[r2SCAN meta-GGA] cubic MnRu2Ti (Fm-3m): volume dependence of the magnetic moment, ∂ln m/∂ln V = 0.70, modulus of hydrostatic compression = 213 GPa
[r2SCAN meta-GGA] tetragonal CoPt9Zn2 (P4/mmm): volume dependence of the magnetic moment, ∂ln m/∂ln V = 0.33, modulus of hydrostatic compression = 240 GPa
[r2SCAN meta-GGA] CaCu5-type LaCo5 (P6/mmm): volume dependence of the magnetic moment, ∂ln m/∂ln V = 0.66, modulus of hydrostatic compression = 122 GPa [measured: bulk modulus = 104 GPa (hexagonal CaCu5-type, powder, 300 K, angle-dispersive synchrotron x-ray diffraction in diamond anvil cell)]
[r2SCAN meta-GGA] filled skutterudite Fe4P12Yb: volume dependence of the magnetic moment, ∂ln m/∂ln V = 3.55, modulus of hydrostatic compression = 158 GPa [measured: bulk modulus = 167 GPa (filled skutterudite, high-pressure X-ray diffraction)]
[r2SCAN meta-GGA] cubic Fe2GeTa (Fm-3m): volume dependence of the magnetic moment, ∂ln m/∂ln V = 2.59, modulus of hydrostatic compression = 192 GPa
[r2SCAN meta-GGA] monoclinic Co3FeSe4 (Cm): volume dependence of the magnetic moment, ∂ln m/∂ln V = 0.47, modulus of hydrostatic compression = 32.9 GPa
[r2SCAN meta-GGA] tetragonal In3PtSc4 (P4/mmm): volume dependence of the magnetic moment, ∂ln m/∂ln V = 0.05, modulus of hydrostatic compression = 80.3 GPa
[r2SCAN+rVV10] rhombohedral Br12NSc7 (R-3): volume dependence of the magnetic moment, ∂ln m/∂ln V = 2.42, modulus of hydrostatic compression = 31.8 GPa
[r2SCAN meta-GGA] monoclinic Fe2Hf3Sc2 (C2/m): volume dependence of the magnetic moment, ∂ln m/∂ln V = 2.88, modulus of hydrostatic compression = 94.2 GPa
[r2SCAN meta-GGA] BaIrO3 (R-3m): volume dependence of the magnetic moment, ∂ln m/∂ln V = 0.96, modulus of hydrostatic compression = 119 GPa
[r2SCAN meta-GGA] monoclinic Pt6Rh2Ru (C2/m): volume dependence of the magnetic moment, ∂ln m/∂ln V = 13.8, modulus of hydrostatic compression = 255 GPa
[r2SCAN+rVV10] rhombohedral ClSc (R-3m): volume dependence of the magnetic moment, ∂ln m/∂ln V = -0.15, modulus of hydrostatic compression = 30.3 GPa
[r2SCAN meta-GGA] monoclinic FeGe2HfZr (C2/m): volume dependence of the magnetic moment, ∂ln m/∂ln V = 1.52, modulus of hydrostatic compression = 140 GPa
[r2SCAN meta-GGA] orthorhombic SbSc6Te2 (Pnma): volume dependence of the magnetic moment, ∂ln m/∂ln V = 0.51, modulus of hydrostatic compression = 73.0 GPa
[r2SCAN meta-GGA] V2AuN (R-3m): volume dependence of the magnetic moment, ∂ln m/∂ln V = 3.76, modulus of hydrostatic compression = 194 GPa
[r2SCAN+rVV10] triclinic Ag2BaSSe3V (P1): volume dependence of the magnetic moment, ∂ln m/∂ln V = -0.19, modulus of hydrostatic compression = 40.1 GPa
[r2SCAN meta-GGA] Co5NiAl6 (Cmmm): volume dependence of the magnetic moment, ∂ln m/∂ln V = 2.20, modulus of hydrostatic compression = 177 GPa
[r2SCAN meta-GGA] monoclinic C4Mn17Si2 (P21/m): volume dependence of the magnetic moment, ∂ln m/∂ln V = 1.42, modulus of hydrostatic compression = 115 GPa
[r2SCAN meta-GGA] orthorhombic Ba2InPt2 (Immm): volume dependence of the magnetic moment, ∂ln m/∂ln V = -2.09, modulus of hydrostatic compression = 56.4 GPa
[r2SCAN+rVV10] monoclinic Ba3BiTe (P21/m): volume dependence of the magnetic moment, ∂ln m/∂ln V = 0.11, modulus of hydrostatic compression = 21.6 GPa
[r2SCAN meta-GGA] orthorhombic CoPdRhTa (Pmmm): volume dependence of the magnetic moment, ∂ln m/∂ln V = 2.04, modulus of hydrostatic compression = 235 GPa
[r2SCAN meta-GGA] Mn6GeSi (Amm2): volume dependence of the magnetic moment, ∂ln m/∂ln V = 1.10, modulus of hydrostatic compression = 96.2 GPa
[r2SCAN meta-GGA] La4Cu (I4/m): volume dependence of the magnetic moment, ∂ln m/∂ln V = 1.95, modulus of hydrostatic compression = 29.5 GPa
[r2SCAN meta-GGA] triclinic S10Ti5V (P-1): volume dependence of the magnetic moment, ∂ln m/∂ln V = 4.04, modulus of hydrostatic compression = 54.3 GPa
[r2SCAN meta-GGA] monoclinic As4Cr3Rh (P2/m): volume dependence of the magnetic moment, ∂ln m/∂ln V = 0.88, modulus of hydrostatic compression = 115 GPa
[r2SCAN meta-GGA] orthorhombic AgIn5Sc6 (Cmmm): volume dependence of the magnetic moment, ∂ln m/∂ln V = 0.70, modulus of hydrostatic compression = 73.1 GPa
[r2SCAN meta-GGA] Nb2V (I4/mmm): volume dependence of the magnetic moment, ∂ln m/∂ln V = 4.23, modulus of hydrostatic compression = 152 GPa
[r2SCAN meta-GGA] tetragonal FeZn8 (I4/mmm): volume dependence of the magnetic moment, ∂ln m/∂ln V = 0.98, modulus of hydrostatic compression = 102 GPa
[r2SCAN meta-GGA] orthorhombic CrV6W5 (Immm): volume dependence of the magnetic moment, ∂ln m/∂ln V = 6.93, modulus of hydrostatic compression = 225 GPa
[r2SCAN meta-GGA] Sc4Hf (Cmmm): volume dependence of the magnetic moment, ∂ln m/∂ln V = 2.26, modulus of hydrostatic compression = 62.3 GPa
[r2SCAN meta-GGA] ZrZnAl (Imma): volume dependence of the magnetic moment, ∂ln m/∂ln V = 1.86, modulus of hydrostatic compression = 117 GPa
[r2SCAN meta-GGA] trigonal Ca3Ni2P4Zn2 (P-3m1): volume dependence of the magnetic moment, ∂ln m/∂ln V = 0.68, modulus of hydrostatic compression = 82.8 GPa